Computed values

Compound	Symmetry	Case	experiment	Functional	Remark	Result
alpha-Zr$_5$Si$_4$	-	-	-	r2SCAN	-	net magnetic moment μ 0.0 μ_B/atom
AuCu3-type LaBi$_3$	-	-	-	r2SCAN+rVV10	-	single-crystal elastic constant C11 66.9 GPa; single-crystal elastic constant C12 54.9 GPa; single-crystal elastic constant C44 25.3 GPa
ScVSbO6	C2/c	at 600 K	-	r2SCAN+U	-	lattice thermal conductivity 3.2 W m-1 K-1; isotope-pure lattice thermal conductivity (LTC) 3.2 W m-1 K-1; phonon thermal conductivity for a grain size of 100 nm 2.7 W m-1 K-1; thermal diffusivity α (lattice only) 0.96 mm²/s; volumetric heat capacity at constant volume 3.37 MJ/(m³ K); anharmonic phonon linewidth as a percentage of phonon frequency (weighted by heat capacity) 4.6
LiGaTeS	Pna2$_1$	-	-	r2SCAN	-	calculated band gap E$_g$ 2.7 eV
ThOHI	R-3m	-	-	HSE06+D3(BJ)	-	softest optical mode frequency at q = 0 (negative if unstable) 53.31 1/cm
CuMnTeO$_6$	P4$_2$nm	-	-	r2SCAN+U	-	abs(m$_{spin}$) on Cu (SOC) 0.85 μ_B; abs(m$_{spin}$) on Mn (SOC) 2.99 μ_B; net spin magnetic moment including spin–orbit interaction 2.00 μB per formula unit
Sc$_2$Al$_2$Ge$_2$C	I4/mmm	-	-	r2SCAN	-	N(E$_F$) 0.095 per eV per atom
CaBeTi$_2$O$_6$ (calcium beryllium titanium oxide)	Pmc2$_1$	-	-	r2SCAN	-	ρ 3.89 g/cm^3; E$_{compound}$ − E$_{competing}$ phases 123 meV atom⁻¹; cohesion energy 6.43 eV per atom
oxide argyrodite Li$_6$PO$_5$Br	-	+1% biaxial strain in the (001) plane	-	SevenNet-0 (machine-learned potential)	-	volume 12 A^3/atom
LaBi$_3$Se$_6$ (lanthanum bismuth selenide)	P2$_1$/m	nitrogen dopant on a selenium site, site 2e at 0.97 0.25 0.11	-	HSE06	-	(2+/+) CTL above the VBM 0.37 eV; (2+/+) CTL below the CBM 1.20 eV; (+/−) CTL above the VBM 0.37 eV; (+/−) CTL below the CBM 1.20 eV
AlSiO$_3$	P$\bar{3}$1m	chlorine dopant on an oxygen site, in the growth that favours it most	-	r2SCAN with HSE06 band edges	-	defect formation energy at the valence band maximum (q = +1) -0.92 eV; defect formation energy at the valence band maximum (q = 0) 3.52 eV; defect formation energy at the valence band maximum (q = -1) 8.52 eV
amorphous As32Ge30Te38	-	-	-	r2SCAN+rVV10	a learned potential made the glass; this method failed its lab check; its conductivities tend to be low	AF thermal conductivity at 600 K 0.158 W m-1 K-1
ZrSe$_3$(001) (P2$_1$/m) covered by PbF$_2$(111) (Fm$\bar{3}$m)	-	-	-	r2SCAN+rVV10 with HSE06 band edges	-	band offset VBM(PbF$_2$) − VBM(ZrSe$_3$) -1.34 eV; band offset CBM(PbF$_2$) − CBM(ZrSe$_3$) 3.14 eV
boron disulfide (BS$_2$)	P2$_1$/c	hydrogen in an interstitial position	-	r2SCAN+rVV10 with HSE06 band edges	-	zero-phonon transition energy for electron capture by the q = 0 defect 1.96 eV; lattice reorganization energy λ (e⁻ capture, initial q = 0) 0.22 eV; mean energy of the phonons coupled to electron capture by a center of charge 0 77 meV; classical activation energy for non-radiative electron capture by a centre of charge 0 3.42 eV; PL peak position for radiative electron capture by the 0 charge state 1.74 eV; emission linewidth at 300 K for electron capture by the 0 charge state 0.32 eV
Si$_2$N$_2$O(110) (Cmc2$_1$) grown on Ca$_3$BN$_3$(110) (P4/mmm)	-	-	-	r2SCAN+rVV10	-	work of separation 2.04 J m⁻²; shortest film–substrate distance 1.72 Å; dipole potential step across the interface 2.28 eV
intermetallic Zr$_2$Ni$_2$Bi	P4/mbm	-	-	r2SCAN	-	n(Zr 4d) per atom summed over filled states 3.1; occupied Zr 4d band center relative to the Fermi level -2.42 eV; n(Ni 3d) per atom summed over filled states 8.9; occupied Ni 3d band center relative to the Fermi level -2.16 eV; n(Bi 6s) per atom summed over filled states 1.6; occupied Bi 6s band center relative to the Fermi level -12.08 eV
intermetallic Zr$_2$Fe$_3$Co	R$\bar{3}$m	-	-	r2SCAN	metallic, and in good metals electrons carry most of the heat	B/G ratio 1.89; longitudinal speed of sound 5.58 km/s; v$_t$ 3.11 km/s; mean sound speed 3.46 km/s; θ$_{Debye}$ 420 K; κ$_{min}$ 1.1 W m-1 K-1
SrCaCuO$_3$ (strontium calcium copper oxide)	C2/m	-	-	r2SCAN	-	K$_0$ 116 GPa
SrAg2Ta2O7	Immm	-	-	r2SCAN	-	density of states effective mass for electrons 0.58 m₀; effective density of states for electrons at T = 300 K 1.1e+19 cm⁻³; E$_{CB2}$ − E$_{CB1}$ 0.97 eV; hole effective mass 2.2 m₀; density of states effective mass of holes 3.6 m₀; effective DOS N$_v$ (T = 300 K) 1.7e+20 cm⁻³
SrCuSF	P4/nmm	-	-	r2SCAN	-	optical dielectric constant 4.90; ionic contribution to the dielectric constant 7.64; refractive index 2.21; n$_{max}$ − n$_{min}$ 0.339; electronic zero-frequency reflectivity R(0) 0.142; electronic polarizability 9.05 Å³ per formula unit
Sr$_2$CrPaS$_6$ (strontium chromium protactinium sulfide)	P2$_1$/c	-	-	r2SCAN	-	formation energy relative to the convex hull 0.0 meV atom⁻¹; cohesion energy 5.00 eV per atom; ρ 4.62 g/cm^3; formation energy E$_f$ calculated with spin–orbit coupling (SOC) -1.890 eV per atom
RbVO3	Pbcm	-	bulk modulus 42.9 GPa (single crystal, linear P-V fit, diamond-anvil single-crystal XRD)	r2SCAN	-	shear modulus 13.6 GPa; Young's modulus of elasticity 35.4 GPa; ν 0.30; ρ 3.56 g/cm^3; hydrostatic bulk modulus 28.2 GPa; universal elastic anisotropy (A$_U$) 2.4
NiPdS$_4$ (nickel palladium sulfide)	C2/c	at 300 K	-	r2SCAN+rVV10	-	lattice thermal conductivity 6.1 W m-1 K-1; isotope-pure lattice thermal conductivity (LTC) 6.1 W m-1 K-1; phonon thermal conductivity for a grain size of 100 nm 4.0 W m-1 K-1; thermal diffusivity α (lattice only) 3.1 mm²/s; volumetric heat capacity at constant volume 1.97 MJ/(m³ K); anharmonic phonon linewidth as a percentage of phonon frequency (weighted by heat capacity) 2.0
hexagonal delafossite copper scandium oxide	-	-	CuScO2 (3-layer polytype, R-3m): optical gap 3.88 eV (powder, UV-vis absorption spectra)	HSE06	-	calculated E$_g$^dir 3.75 eV
SO2	Aea2	at 2 GPa	SO2 (Aea2) at ambient pressure: volume 18.45 Å³/atom (143 K, diffraction)	BEEF-vdW	-	volume 18 A^3/atom
Pb5SnSe6	C2/m	-	-	r2SCAN+rVV10	-	ΔH$_f$ -0.6 eV per atom
LiAl$_4$O$_5$(OH)$_3$	P2$_1$/m	-	-	r2SCAN	-	net magnetic moment μ 0.0 μ_B/atom
Fm-3m CaF2(111) on Cm AlGa3N4(010) [wurtzite (11-20)]	-	-	-	r2SCAN+rVV10	-	work of separation 0.814 J m⁻²; shortest film–substrate distance 1.74 Å; dipole potential step across the interface -1.05 eV
RbAuO (rubidium gold oxide)	I4/mmm	at 300 K	-	r2SCAN	-	ω at 50% κ$_{ph}$ accumulation 28 1/cm; ω at 90% κ$_{ph}$ accumulation 68 1/cm
BaNi2Zn9	I41/amd	(100) surface, no spin	-	r2SCAN	-	γ$_{surf}$ 1.1 J m⁻²
GdY$_3$O$_6$ (gadolinium yttrium oxide)	C2	-	-	HSE06	-	calculated band gap E$_g$ 5.5 eV
CeMgPa$_2$O$_8$ (cerium magnesium protactinium oxide)	I$\bar{4}$m2	-	-	r2SCAN	-	n(Ce 5d) per atom summed over filled states 1.3; centroid of the occupied Ce 5d PDOS (E$_{VBM}$ = 0) -2.90 eV; n(Ce 4f) per atom summed over filled states 0.9; centroid of the occupied Ce 4f PDOS (E$_{VBM}$ = 0) -1.22 eV; n(Pa 6d) per atom summed over filled states 1.5; centroid of the occupied Pa 6d PDOS (E$_{VBM}$ = 0) -3.25 eV